Calculated properties

wurtzite magnesium selenide in P63mc by AFQMC on the volume (with the RPA's size correction and r²SCAN's curve) -> volume from auxiliary-field quantum Monte Carlo 26.03 Å^3/atom, bulk modulus from auxiliary-field quantum Monte Carlo 50 GPa; vs experiment: MgSe (Fm-3m): bulk modulus 62.8 GPa (powder, energy-dispersive X-ray diffraction under pressure)